Ca-Mg-Cu compound CaMg2Cu (Cmcm, orthorhombic); r²SCAN; plasma frequency 4.94 eV; rms Fermi velocity 6.50 ×10⁵ m/s; resistivity times mean free path 14.3 ×10⁻¹⁶ Ω m²; lowest plasma frequency 3.96 eV; highest plasma frequency 5.41 eV; resistivity times mean free path along best axis 12.1 ×10⁻¹⁶ Ω m²
Eu-Sn compound EuSn (Cmcm, orthorhombic); r²SCAN; resistivity times mean free path along worst axis 42.7 ×10⁻¹⁶ Ω m²; spin polarisation of current 25 %
Co-Ni compound CoNi (R-3m, rhombohedral), external pressure of 9 GPa; r2SCAN-L; density of states within about 0.2 eV of the Fermi level 1.029 states/eV per atom; mean Fermi velocity 3.588 10⁵ m/s; spin polarisation near the Fermi level -72.30 %; largest spin moment on one atom 1.702 μB; vs measured: CoNi (alloy, Fm-3m) at ambient pressure: ordered moment = 1.8 μB (for Co, neutron diffuse scattering)
InGaZnO4 (indium gallium zinc oxide) (P2/m, monoclinic), defect pair of substitutional Li on the Zn site and substitutional W on the In site (LiZn–WIn), ordered alloy phase; HSE06 (remark: W_In(+3) may not be converged); binding energy (positive if they attract) (Fermi level at the valence band's top) 0.26 eV; binding energy (positive if they attract) (Fermi level at mid-gap) 1.04 eV
Nb-Ru compound Nb2Ru (P-3m1, trigonal), external pressure of 4 GPa; HSE06; lowest optical phonon at the zone centre (negative if imaginary) 188.1 cm⁻¹
Ca-Sc-Mg compound CaScMg6 (P-6m2, hexagonal); r²SCAN; resistivity times mean free path along worst axis 15.3 ×10⁻¹⁶ Ω m²
Li3Ti3Ta5Ir8Si8 (Pmm2), (100) surface; r²SCAN; work function 4.00 eV
tetragonal Ni3P(110)/AlB2-type YSi2(10-10) stack; r2SCAN+rVV10; work of separation 2.82 J/m²; shortest distance across 2.20 Å; contact potential 0.32 eV
Sr-Au-Zn compound Sr6AuZn (I4/mmm, tetragonal); r²SCAN; cohesive energy 2.19 eV/atom; density 3.99 g/cm³; formation energy with spin-orbit coupling -0.230 eV/atom
CaLa2MgRu (P4/mmm); r²SCAN; electrons outside the atoms per formula unit 0.20
Lu4As2O9 (P1, triclinic); r2SCANh; volume 15.9 Å³/atom
Hf2NiRuSb2 (hafnium nickel ruthenium antimonide) (I-42d, tetragonal), (110) surface, top layer Hf2NiRuSb2, then Hf2NiRuSb2; r²SCAN; outer atoms move out from slab middle (Sb) 0.16 Å; outer atoms move out from slab middle (Hf) -0.12 Å; outer atoms move out from slab middle (Ni) -0.18 Å; outer atoms move out from slab middle (Ru) -0.13 Å
Cu2GaAlSe4 (copper gallium aluminum selenide) (I-4, tetragonal), temperature: 300 K; r²SCAN; median free path (heat carriers) 240 nm; median speed (heat carriers) 2.5 km/s; median lifetime (heat carriers) 71 ps
monoclinic Ho2O3, temperature: 300 K; r²SCAN; lattice thermal conductivity (a) 4.0 W/(m K); lattice thermal conductivity (b) 4.9 W/(m K); lattice thermal conductivity (c) 3.8 W/(m K)
melt-quenched amorphous Si-Al-B-O-N (cation ratio Si:Al:B = 63:28:9, N/(N+O) = 0.37); r2SCAN+rVV10 (remark: a learned potential made the glass); harmonic heat capacity (500 K) 0.994 J/(g K); harmonic heat capacity (600 K) 1.06 J/(g K)
C2H2BF3IN (P21/c); r2SCAN+rVV10; field gradient Vzz (B) 0.86 ×10²¹ V/m²; field gradient's asymmetry (B) 0.14; quadrupole coupling size (B) 0.845 MHz; highest NQR line (B) 0.424 MHz; field gradient Vzz (N) -2.43 ×10²¹ V/m²; field gradient's asymmetry (N) 0.09
La2ZnO2 (lanthanum zinc oxide) (I4/mmm, tetragonal); r²SCAN; density 5.69 g/cm³; energy above competing phases 92 meV/atom; cohesive energy 5.49 eV/atom; states at Fermi level 0.50 per eV per atom
TaVW (Imma); r²SCAN; bulk modulus 244 GPa
Mg-Ni-Cu-Zn compound Mg2NiCu4Zn (P4/mmm, tetragonal); r²SCAN; states at the Fermi level 0.36 per eV per atom
Ba7Ti2Ta4O21 (barium titanium tantalum oxide) (R-3m, rhombohedral), temperature: 600 K; r²SCAN; frequency below which heat is carried in 100 nm grains (50%) 62 cm-1; frequency below which heat is carried in 100 nm grains (90%) 331 cm-1
Y2Se (yttrium selenide) (Cmcm, orthorhombic); r²SCAN; volume 27.9 Å³/atom
Ba2OTe (P4/nmm, tetragonal), in the Sr2OTe lattice; MACE-MPA-0 (machine-learned potential); lowest optical phonon at the zone centre (negative if imaginary) 41.02 cm⁻¹
YMo16O44 (yttrium molybdenum oxide) (P1, triclinic); r2SCAN+U; energy above hull 3 meV/atom; density 4.06 g/cm³
orthorhombic LaYO3(110) grown on rocksaline MgMoN2(10-10); r2SCAN+rVV10 with HSE06 band edges; valence offset (film less substrate) -3.87 eV; conduction offset (film less substrate) 1.21 eV
Cr2AlC MAX phase; r²SCAN; volume 11.3 Å³/atom
Ir3Zn5 (I4/mmm); r²SCAN; shear modulus 67.1 GPa; Young's modulus 181 GPa; Poisson ratio 0.35; density 13.8 g/cm³; hydrostatic bulk modulus 195 GPa; universal anisotropy index 2.6
KLi2FeO3 (Cmcm); HSE06; calculated band gap 4.48 eV
CoN (F-43m), -1.5% uniaxial strain along [110]; PBEsol+DMFT; calculated band gap 0.00 eV
Tl2Pb2Se3 (thallium lead selenide) (C2/m, monoclinic); PBEsol; elastic Debye temperature 135.0 K; hole mass (harmonic mean over directions) 0.184 m_e
V2Cr2C3 (vanadium chromium carbide) (C2/m, monoclinic); r²SCAN; permittivity at 633 nm (ε1) 2.1; permittivity at 633 nm (ε2) 22
Pt (R-3m, rhombohedral); PBEsol; volume 15.1 Å³/atom; vs measured: Pt (Fm-3m): volume = 15.09 Å³/atom (diffraction)
KN3O4 (P2_1/c, monoclinic); r²SCAN; formation energy -0.45 eV/atom; vs measured: formation enthalpy = -264.18 kJ/mol